Simulation summary

formula  symmetry  system  functional  remark  result  observed
MgCo2B6  Immm  -  r²SCAN  -  reflection dip wavelength λ_dip 400 nm; dip reflectivity R_dip 28 %  -
tetragonal potassium azide  I4/mcm  -  PBEsol  -  cell volume per atom 16.2 Å³ per atom  volume = 16.62 Å³/atom (diffraction)
Ag3ZnF7  Cm  -  r²SCAN  -  cell volume per atom 13.6 Å³ per atom  -
tetragonal BiPd14Mg  P4/mmm  -  r²SCAN  -  B0 164 GPa  -
tetragonal AlGaAu  P42/mmc  -  r²SCAN  -  theoretical Eg 0.00 eV  -
orthorhombic SrPb2S3  Immm  on the lattice of Ba2SrS3  PET-MAD-S 1.6 (machine-learned potential)  -  wavenumber of the lowest-lying optical phonon at the Brillouin zone centre (negative if imaginary) -94.75 cm^-1  -
La2Ir5Ga2  R-3m  -  r²SCAN  -  plasma energy 2.42 eV; Fermi-surface rms average of vF 2.68 ×10⁵ m/s; ρ0λ product 25.7 ×10⁻¹⁶ Ω m²; lowest plasma frequency ωp 2.27 eV; largest principal value of ωp 2.69 eV; product of bulk resistivity and mean free path (ρ0λ) along the optimal axis 21.9 ×10⁻¹⁶ Ω m²  -
UAuSb2  P4/nmm  +3% biaxial strain in the (001) plane  HSEsol  doubtful: the result may have an error that comes from the set-up or the analysis  largest single-site spin moment (m_max) 2.266 μ_B  -
orthorhombic NaSi3As3  Pbam  temperature: 300  r2SCAN+rVV10  -  max. principal κL (300 K, BTE, r2SCAN) 4.64 W m⁻¹ K⁻¹; average lattice thermal conductivity κL at 300 K without isotope scattering (Boltzmann transport equation, r2SCAN) 2.00 W m⁻¹ K⁻¹; four-phonon contribution to the total scattering rate of heat-carrying phonons at 300 K (BTE, r2SCAN) 19.7 %; phonon mean free path at 50% cumulative lattice thermal conductivity at 300 K (BTE, r2SCAN) 11.8 nm; κL along a at 300 K (BTE, r2SCAN) 0.84 W m⁻¹ K⁻¹; lattice thermal conductivity along the b axis at 300 K (BTE, r2SCAN) 0.42 W m⁻¹ K⁻¹  -
monoclinic SnTi3O8  P2  -  r²SCAN  -  theoretical Eg^dir 3.01 eV; theoretical fundamental gap including spin–orbit effects 2.85 eV  -
orthorhombic Y3O4Br  Cmcm  O vacancy, site 4c at 0 0.57 0.25  r2SCAN with HSE06 band edges  -  ZPL energy for hole capture by the +1 charge state 2.89 eV; mean phonon energy of the q → q + 1 hole-capture transition with q = +1 36 meV  -
hexagonal Ni2ZrYP2  P63/mmc  -  r²SCAN  -  average QTAIM charge of Y 1.77 e; average QTAIM charge of Zr 1.76 e; average QTAIM charge of Ni -0.53 e; average QTAIM charge of P -1.23 e  -
tetragonal ZnPt9Fe2  P4/mmm  -  r²SCAN  -  B0 245 GPa  -
ZrNi3/4H-SiC(0001)  -  -  r²SCAN  -  areal energy density of the interface 0.89 J/m²  -
Sr2Pd3P3  Immm  holes  HSE06 with spin–orbit coupling  -  thermoelectric power at 900 K and a carrier density of 1e+18 cm⁻³ -2 uV/K; thermoelectric power at 900 K and a carrier density of 1e+19 cm⁻³ -2 uV/K; thermoelectric power at 900 K and a carrier density of 1e+20 cm⁻³ -3 uV/K; thermoelectric power at 900 K and a carrier density of 1e+21 cm⁻³ -4 uV/K  -
hexagonal NbTi2B6  P6/mmm  -  r²SCAN  -  average QTAIM charge of Ti 1.52 e; average QTAIM charge of Nb 1.43 e; average QTAIM charge of B -0.75 e  -
NiGe  P213  -  r²SCAN  -  formation energy from the elements -0.08 eV atom⁻¹  -
monoclinic indium monoselenide  -  In vacancy, in the growth that favours it most  r2SCAN+rVV10 with HSE06 band edges  further charges may be stable  formation energy in the -3 charge state with the Fermi level at the valence band maximum 4.93 eV  -
tetragonal SnTi2  I4/mmm  +1.2% shear strain between [001] and [100]  rev-vdW-DF2  -  wavenumber of the lowest-lying optical phonon at the Brillouin zone centre (negative if imaginary) 174.9 cm^-1  -
rhombohedral MnPbAg2Cl6  R-3  -  HSE06  -  theoretical Eg 4.08 eV  -
NaCl-type yttrium arsenide  -  -  HSE06  -  theoretical Eg 0.00 eV  -
orthorhombic Al3ZnGeN5  P2221  -  HISS  -  HISS-predicted energy gap 4.64 eV; theoretical HISS minimum direct gap minus fundamental gap 0.00 eV  -
V2SnC  R-3m  -  r²SCAN  -  N(EF) with SOC 0.61 per eV per atom  -
tetragonal AlFeIr2  P4/mmm  -  r²SCAN  -  N(EF) with SOC 0.28 per eV per atom; E_coh with spin-orbit coupling 5.83 eV atom⁻¹  -